SrMg<sub>2</sub>Pt<sub>2</sub> [I4/mmm, no. 139] / r²SCAN / resistivity at 300 K 7.8 μΩ cm
rock-salt HfN, +2.4% equibiaxial strain in (110) / GGA-PBEsol / resistivity at 300 K 12.8 μΩ cm [observed: unstrained HfN (cubic, Fm-3m): resistivity = 33 μΩ cm (298 K)]
Mo [Im-3m, no. 229], under uniaxial strain of +3% in the [111] direction, other dimensions fixed / GGA-PBEsol / resistivity at 300 K 6.0 μΩ cm [observed: unstrained Mo (Im-3m): resistivity = 5.6 μΩ cm (293 K, wire)]
Lu2PS [I41/amd] / r²SCAN / resistivity at 300 K 14.6 μΩ cm
Ti<sub>2</sub>AlC MAX phase, -1.5% equibiaxial strain in (0001) / GGA-PBEsol / resistivity at 300 K 11.1 μΩ cm [observed: unstrained Ti2AlC (P63/mmc): resistivity = 39 μΩ cm (300 K)]
La3BeCl3 [Pm-3m] / GGA-PBEsol / resistivity at 300 K 60.1 μΩ cm
HfSiS [P4/nmm, no. 129] / GGA-PBEsol / resistivity at 300 K 15.8 μΩ cm [observed: resistivity = 33 μΩ cm (PbFCl-type tetragonal, single crystal, in the basal plane, 300 K, electrical transport)]
ScAlB<sub>4</sub> [P6/mmm, no. 191] / r²SCAN / resistivity at 300 K 7.7 μΩ cm
ThCoSn [P-62m, no. 189] / r²SCAN / resistivity at 300 K 64.7 μΩ cm
hexagonal MgB<sub>2</sub>, uniaxial strain ε = -0.8% along [0001] / r²SCAN / resistivity at 300 K 6.2 μΩ cm [observed: unstrained MgB2 (AlB2 type, P6/mmm): resistivity = 10 μΩ cm (300 K, clean sample)]
Pt<sub>7</sub>Li [Fm-3m, no. 225], constrained to the Pt<sub>7</sub>Cu lattice / GGA-PBEsol / resistivity at 300 K 9.8 μΩ cm
B2 CoAl [Pm-3m, no. 221], uniaxial strain ε = +1% along [001] / GGA-PBEsol / resistivity at 300 K 3.9 μΩ cm [observed: unstrained CoAl (Pm-3m): resistivity = 14 μΩ cm (295 K)]
Pt<sub>2</sub>Si [I4/mmm, no. 139], at 1.5 GPa / r²SCAN / resistivity at 300 K 4.1 μΩ cm [observed: Pt2Si (I4/mmm): resistivity = 35.2 μΩ cm (film, 295 K, four-point probe)]
NaPdSb [Cmcm, no. 63] / GGA-PBEsol / resistivity at 300 K 149.9 μΩ cm
fluorite-type PtIn<sub>2</sub> / r²SCAN / resistivity at 300 K 5.8 μΩ cm
B2 LuAu [Pm-3m], +1.5% biaxial strain in the (001) plane / GGA-PBEsol / resistivity at 300 K 19.4 μΩ cm
NaCl-type ScO / GGA-PBEsol / resistivity at 300 K 23.4 μΩ cm
Mg<sub>2</sub>PdPt [I4/mmm, no. 139] / GGA-PBEsol / resistivity at 300 K 3.0 μΩ cm
rock-salt InTe, at 2 GPa / r²SCAN / resistivity at 300 K 18.7 μΩ cm
V<sub>6</sub>IrSi [Pm-3, no. 200] / r²SCAN / resistivity at 300 K 91.1 μΩ cm
TiMoN [P3m1, no. 156], constrained to the TiMoC lattice / GGA-PBEsol (remark: doubtful) / resistivity at 300 K 17.7 μΩ cm
HfZr<sub>2</sub>CdB<sub>4</sub> [P-6m2, no. 187] / r²SCAN / resistivity at 300 K 26.3 μΩ cm
Lu3TlN [Pm-3m] / r²SCAN / resistivity at 300 K 24.3 μΩ cm
OsRhIr<sub>2</sub>Al<sub>4</sub> [P4/mmm, no. 123] / GGA-PBEsol / resistivity at 300 K 2.9 μΩ cm